According to SOGGA, a neutral Zn-on-Ti antisite in TiCu3Zn4 (space group P4/mmm) (32-atom cell, from the pure elements) (remark: doubtful: it includes the strain energy of another functional's geometry) has a ΔEf of 0.65 eV.
According to HSE06+SOC, valence-band holes in Ti₃B₄ (space group Immm) has a Seebeck coefficient α for a doping density of 1e+18/cm³ at room temperature of 0 μV K⁻¹, a Seebeck coefficient α for a doping density of 1e+19/cm³ at room temperature of 0 μV K⁻¹, a Seebeck coefficient α for a doping density of 1e+20/cm³ at room temperature of 0 μV K⁻¹ and a Seebeck coefficient α for a doping density of 1e+21/cm³ at room temperature of 0 μV K⁻¹.
At the r2SCAN+rVV10 shifted to the HSE06 gap level, C2H3AgN3O4Re (space group P-1) shows a direct-transition absorption onset at α = 1 × 10⁴ cm⁻¹ of 4.09 eV, a theoretical absorption onset relative to the band gap of 0.07 eV, an α at 589 nm (direct transitions only) of 0.00 per μm and an ideal solar conversion efficiency of a 0.5 micron thick PV cell without phonon-assisted absorption of 0.0 %.
At the r2SCAN+D3(BJ) level, TiZr₂S₂Se₄ (space group P3m1) (+1% (0001) biaxial strain) shows an a of 3.709 angstrom, a unit-cell edge length c of 17.95 angstrom, a crystallographic density Dx of 4.741 g cm⁻³, an avg. NN distance rNN of 2.610 angstrom, a shortest bond length from S to its first coordination sphere of 2.571 angstrom and a longest S bond length in the first coordination shell of 2.572 angstrom.
According to r2SCAN+DMFT at 600 K, paramagnetic, Nb₅BaO₈ (space group P4/m) has a DFT+DMFT mass enhancement factor of 1.10, a Sommerfeld parameter γ per f.u. in dynamical mean-field theory (DMFT) of 4.9 mJ/(mol K²), an instantaneous local moment (DFT+DMFT) of 1.53 μB, a long-time local moment from DMFT of 0.07 μB and a paramagnetic DMFT band gap of 0.0 eV.
According to GGA-PBEsol, Ba substituting for Fr in FrNa2Cu3P2 (space group R-3m) (1 in 4) has a substitution energy E_sub of -0.89 eV.
At the r2SCAN+rVV10 level, AuSn(101̄1) (P6₃/mmc) deposited on LaOBr(001) (P4/nmm) (remark: this method failed a lab check: work of separation) shows a work of interfacial separation of 0.37 J m⁻².
According to r2SCAN0, yttrium scandate (YScO₃) (space group Imma) (external pressure of 15 GPa) has a theoretical band-gap energy of 6.69 eV. Measurements on YScO3 (phase not stated) find a band gap of 5.8 eV (film, co-sputtered on Ge).
According to GW (G₀W₀@r2SCAN), defect chalcopyrite manganese thiogallate has a theoretical Eg (direct) of 3.99 eV, a theoretical band-gap energy (incl. SOC) of 3.98 eV, a Z_VBM of 0.75 and a spectral weight of the quasiparticle peak at the CBM of 0.75. In the lab, it shows a band gap of 3.47 eV (single crystal, in the basal plane, spectroscopic ellipsometry).
According to HSE03, ZnAgNi₂ (space group P4/mmm) has a θD from the mean sound velocity of 334.6 K.
At the SevenNet-0 (machine-learned potential) level, HfSc₂O₄ (space group Cmmm) shows a softest optical mode frequency at q = 0 (negative if unstable) of 34.31 cm⁻¹.
According to GGA-PBEsol, AlOs₄TaTiSc (space group P4/mmm) has an enthalpy of formation of -0.51 eV per atom.
At the r2SCAN+rVV10 shifted to the HSE06 gap level, InCa₃As₃ (space group Pnma) shows a RI at 589 nm (along a) of 3.65, a refractive index for 589 nm light polarised parallel to the b-axis of 3.56 and a refractive index nc at 589 nm of 3.80.
According to HSE06, a (100)-oriented surface of Pd₂MgCa₂ (space group Immm) (8.6 Å thick film) has a N(E) within ~0.2 eV of EF of 0.396 states/eV per atom.
At the r2SCAN+DMFT at 600 K with a fixed double counting level, Ni₅Y (space group P6/mmm) (double counting: fixed, kelvin: 600) shows a spectral weight on magnetic ions normalised to the total at the poorer edge of the DMFT energy gap, assigned 0 if there is no gap or a broad band sets it of 0.00 %.
According to r2SCAN+rVV10, hexagonal gallium telluride (space group P6₃/mmc) (absolute temperature 300 K) has a lattice thermal conductivity of 12 W/mK, an isotopically pure κph of 13 W/mK, a lattice thermal conductivity of a polycrystal with 100 nm grains of 5.8 W/mK, a thermal diffusivity α (lattice only) of 9.5 mm²/s, a constant-volume heat capacity of 1.30 MJ/(m³ K) and a heat-capacity-weighted phonon–phonon linewidth in per cent of frequency of 0.63. When GaTe (C2/m) is measured, the thermal conductivity is 8 W/(m K) (single crystal, 300 K, laser flash).
At the r²SCAN level, RuCoBaAs₂ (space group I4̄m2) shows a size of the Co NMR quadrupolar coupling CQ of 12.1 MHz, a maximum cobalt nuclear quadrupole resonance (NQR) frequency of 2.59 MHz, an electric field gradient Vzz at Ru of 1.37 ×10²¹ V/m², an asymmetry parameter of the electric field gradient at Ru of 0.00, a size of the Ru NMR quadrupolar coupling CQ of 15.2 MHz and a maximum ruthenium nuclear quadrupole resonance (NQR) frequency of 4.56 MHz.
According to r²SCAN, CoScBN (space group P4/nmm) has a color coordinate L* of 71, an a* (CIELAB colour) of 2, a yellowness (b*) of 0.00 and a CIE 1976 a,b chroma of 2.
According to HSE06, F incorporated on the O site in zinc-tin-oxygen glass (20 at.% Zn, 20 at.% Sn and 60 at.% O) (site-averaged, EF − E_VBM = 0, reservoirs: F₂ molecules and O₂ molecules) (remark: this method failed its lab check; a learned potential made the glass) has an E_f (q = +1) of -3.26 eV.
According to bond-order (force field), ordered CdSe₀.₆Te₀.₄ (space group Imm2) has an average volume per atom of 29.9 Å³/atom.
According to r²SCAN, PtIrTi₆ (space group Pm3̄) has a NN Ti–Ti separation of 2.50 angstrom, a nearest-neighbour Ti–Ir distance of 2.80 angstrom and a nearest-neighbour Ti–Pt distance of 2.81 angstrom.
According to r2SCAN with HSE06 band edges, an interstitial H atom in ordered Mg₀.₂₅Zn₀.₇₅O (space group Cm) (at the defect's most favorable μ limit) has a formation energy at the VBM for charge state +1 of -0.90 eV, a formation energy at the VBM for charge state 0 of 2.12 eV and a formation energy at the VBM for charge state -1 of 5.58 eV.
At the isotropic Eliashberg theory in r2SCAN level, In₃S₄ (space group Fd3̄m) shows an isotropic Eliashberg Tc of 12.4 K.
At the r²SCAN level, Pt₅Sr₂B₄ (space group C2/m) shows a Drude plasma frequency of 3.23 eV, a root-mean-square Fermi velocity of 5.26 ×10⁵ m/s, a bulk resistivity × electron mean free path of 26.6 ×10⁻¹⁶ Ω m², a lowest Drude plasma frequency of 2.07 eV, a max. plasma freq. of 3.76 eV and a resistivity × MFP along the best axis of 18.8 ×10⁻¹⁶ Ω m².
At the r²SCAN level, a (010)-oriented surface of SnNi₃ (space group Pmmn) (a half-occupied layer of NiSn termination above 2 Ni) shows a tensile surface stress τ averaged over in-plane directions of 1.2 N/m.
According to r²SCAN, Zr₃Sc₅N₈ (space group R3̄m) has a resistivity–mean free path product along the worst axis of 12.8 ×10⁻¹⁶ Ω m².
At the HSE06 level, a (101̄)-oriented surface of AgRuS₂O₈ (space group C2/m) (O termination above 3 O, from the bulk band edges) shows a surface EA of 5.13 eV.
According to r2SCAN+rVV10, La3Te2S (space group P-3m1) has an average volume per atom of 30.7 Å³/atom.
At the HSE06 level, Hg₂Cu₂La (space group Fmmm) shows a N(E) within ~0.4 eV of EF of 0.512 states/eV per atom.
At the r²SCAN level, SrHf4S8 (space group R-3m) shows a DOS(EF) (with SOC) of 0.32 per eV per atom.
According to r2SCAN+U, Cu2NiO3 (space group Pmmn) has a mh* (∥ a) of 0.82 m_0, a mh* (∥ c) of 6.8 m_0 and a b-axis hole mass mh,b of 15 m_0.
At the r2SCAN+U level, SrNi2V2O8 (space group I41cd) shows a mean-field ordering temperature of 64 K, a Curie–Weiss temperature of -52 K, a width of the magnon spectrum of 17 meV, a largest spin-wave velocity of 4.6 km/s and a lowest spin-wave speed c_min of 0.71 km/s.